Computed values

* Y2RhAgGa4 (Amm2): r2SCAN electron occupation of the 4d subshell per yttrium atom 2.1, mean energy of the filled yttrium 4d states measured from the Fermi level -2.43 eV, electron occupation of the 4d subshell per rhodium atom 8.4, mean energy of the filled rhodium 4d states measured from the Fermi level -2.30 eV, electron occupation of the 4d subshell per silver atom 9.6, mean energy of the filled silver 4d states measured from the Fermi level -5.70 eV
* AlB2-type B$_2$V (P6/mmm): MACE-MPA-0 (machine-learned potential) lowest optical phonon frequency at Γ (imaginary shown as negative) 443.9 1/cm
* intermetallic MnPd$_4$ (I4/m): r2SCAN ω$_{max}$ 218 1/cm, phonon band centre 144 1/cm, Debye characteristic temperature from the first moment of the phonon spectrum 276 K, largest gap in the phonon spectrum 0 1/cm, vibrational zero-point energy 26.8 meV atom⁻¹, specific heat capacity at constant volume c$_V$ (T = 298 K) 0.248 J g⁻¹ K⁻¹
* magnesium mercury zinc sulfide (MgHgZn$_2$S$_4$) (I$\bar{4}$2m), hole transport: HSE06 with spin–orbit coupling maximum PF/τ at room temperature with a Seebeck coefficient of at least 100 μV/K in magnitude 16 ×10¹⁰ W/(m K² s)
* intermetallic Ca$_3$NbPd$_{12}$ (P4/mmm): r2SCAN real part of the relative permittivity at 633 nm -1.1, dielectric loss factor ε″ at 633 nm wavelength 24
* tetragonal BaC$_2$ (I4/mmm): HSE06 calculated E$_{gap}$ 2.87 eV
* cerium plutonium phosphide (Ce$_5$PuP$_6$) (C2/m): r2SCAN NN Pu–P separation 2.92 Å, NN Ce–P separation 2.95 Å
* chalcopyrite InGaP2 (I-42d): r2SCAN conduction-band density-of-states effective mass 0.11 m₀, N$_c$ at room temperature 8.7e+17 cm^-3, gap to the next-higher conduction band 0.26 eV, m$_h$ 0.45 m₀, hole DOS mass m$_{dh}$ 1.1 m₀, effective valence band density of states (300 K) 3e+19 cm^-3
* CuS$_5$Sb$_2$Sc (Cmc2$_1$): r2SCAN with spin–orbit coupling (remark: The undoped crystal's own electrons and holes change the coefficient by 10 μV/K or more up to 10¹⁸ per cm³ at 900 K, and the second set's often at heavier doping and lower temperature too. Those values hang on the gap, and on giving electrons and holes the same relaxation time. r2SCAN usually makes a gap too narrow. HSE06 gives these bands a gap of 1.53 eV) Seebeck coefficient S of the undoped material at 600 K -429 μV K⁻¹, Seebeck coefficient S of the undoped material at 900 K -332 μV K⁻¹
* SSe$_3$TeZn$_5$ (R3m), (11$\bar{2}$0) facet, 4.0 Å film: PBEsol surface electron affinity χ 3.24 eV
* AgCuMg$_3$PtY$_3$ (P$\bar{6}$): r2SCAN ΔE$_f$ -0.52 eV per atom
* CaBe2Ge2-type As$_2$CeNi$_2$: r2SCAN Ce-projected mean phonon frequency 109 1/cm, Ni-projected mean phonon frequency 158 1/cm, As-projected mean phonon frequency 175 1/cm
* BaGeO$_6$Te (P312): r2SCAN u$_{rms}$,∥c(O, 298 K) 0.093 Å, root mean square atomic displacement (O, ⊥ c, 298 K) 0.086 Å
* C$_8$H$_{10}$MnN$_{12}$ (P$\bar{1}$): r2SCAN+rVV10 (remark: without LO-TO splitting) maximum zone-center phonon frequency (no LO-TO splitting) 3525 1/cm
* C$_2$N$_2$O (Cmce): HSE06+D3 mass density 1.257 g/cm^3, mean nearest-neighbor separation 1.182 Å, cell parameter a 8.193 Å, b 6.901 Å, c 12.72 Å, average of the 2 shortest interatomic distances from the O site 1.304 Å
* cubic ErCu₃Fe₄O₁₂ (Im3̄, #204): r2SCAN+U ΔE$_f$ -1.62 eV per atom
* barium silicide (BaSi$_2$) (P6/mmm): r2SCAN mass density 4.26 g/cm^3, energy above the convex hull of competing phases 65 meV atom⁻¹, cohesive energy (E$_{coh}$) 4.18 eV per atom, Fermi-level density of states 0.61 per eV per atom; vs experiment: BaSi2 (orthorhombic BaSi2 type, Pnma): density = 3.68 g/cm³
* sodium thallium cobalt oxide (Na$_4$Tl$_3$CoO$_8$) (R$\bar{3}$m): r2SCAN with spin–orbit coupling hole-band spin splitting 0.00 meV, coefficient α of the SOC-induced valence-band spin splitting 0.00 eV Å, CB spin splitting 0.00 meV, k-linear conduction-band spin-splitting coefficient 0.00 eV Å
* hafnium tungsten ruthenium boride (Hf$_2$WRu$_5$B$_2$) (P4/mbm): r2SCAN hyperbolic bandwidth 0.00 eV, average interband contribution to Im(ε) in the 800–2500 nm range 13
* calcium gallium silicide (CaGa$_2$Si$_2$) (P$\bar{3}$m1): r2SCAN 3d-projected local density of states at the Fermi level per eV per calcium atom 0.11, 4s-projected local density of states at the Fermi level per eV per gallium atom 0.072, 4p-projected local density of states at the Fermi level per eV per gallium atom 0.061, 3p-projected local density of states at the Fermi level per eV per silicon atom 0.14
* intermetallic ZrNb$_2$Ru$_3$ (Cmmm): r2SCAN magnitude of e²qQ/h at the Nb site 2.53 MHz, max. NQR freq. (Nb) 0.411 MHz
* B$_2$CaO$_6$Sr$_2$ (R$\bar{3}$m), V$_{\mathrm{O}}$ center: r2SCAN with HSE06 band edges (remark: further charges may be stable; The perfect crystal gains by a distortion that a defect or a carrier set off in another calculation, so it is probably unstable at 0 K, and these numbers are for the undistorted form) number of unpaired electrons in the +2 charge state 0.00, number of unpaired electrons in the +1 charge state 1, number of unpaired electrons in the 0 charge state 0.00
* hetaerolite (Mn$_2$O$_4$Zn), neutral V$_{\mathrm{Mn}}$ center, Mn-rich: r2SCAN+U change in total magnetic moment 5 Bohr magnetons
* magnesium iron rhodium oxide (MgFeRhO$_4$) (P4$_1$22): HSE06 max. abs. magnetic moment per Fe atom (within atomic spheres) 4.07 Bohr magnetons, max. abs. magnetic moment per O atom (within atomic spheres) 0.20 Bohr magnetons
* magnesiochromite (Cr$_2$MgO$_4$): GW (G₀W₀@r2SCAN) calculated E$_{gap}$ 4.24 eV; vs experiment: Cr2MgO4 (Fd-3m): band gap = 3.1 eV (nanostructure)
* CuAu-ordered AlGaN$_2$, +2.25% shear strain between [100] and [001]: PBEsol E$_{strained}$ − E$_{unstrained}$ 2.804 meV atom⁻¹, shear stress 3.671 GPa
* Sr3CaAg4 (Pm): r2SCAN ω$_p$ 3.27 eV, r.m.s. Fermi speed 4.74 ×10⁵ m/s, figure of merit ρ$_{0λ}$ 23.7 ×10⁻¹⁶ Ω m², minimum plasma energy ħω_p 2.83 eV, largest principal value of ω$_p$ 3.89 eV, ρλ product along the best axis 17.8 ×10⁻¹⁶ Ω m²
* intermetallic CaCu$_4$In (F$\bar{4}$3m), -0.75% uniaxial strain along [001]: PET-OMat-S (machine-learned potential) lowest optical phonon frequency at Γ (imaginary shown as negative) 99.34 1/cm
* C54 Al$_2$Ru, -1% biaxial strain in the (001) plane: r2SCAN (remark: without LO-TO splitting) maximum zone-center phonon frequency (no LO-TO splitting) 481 1/cm
* C$_2$H$_{12}$N$_2$O$_7$P$_2$ (P$\bar{1}$): r2SCAN+rVV10 energy above hull (E$_{hull}$) 47 meV atom⁻¹, cohesive energy (E$_{coh}$) 4.28 eV per atom, mass density 1.84 g/cm^3
* Ni2IrSn (P4/mmm): r2SCAN magnetic moment per atom 0.23 μ_B/atom
* La3NiAlS7 (P63): r2SCAN energy above hull (E$_{hull}$) 0.0 meV atom⁻¹, cohesive energy (E$_{coh}$) 5.35 eV per atom, mass density 4.42 g/cm^3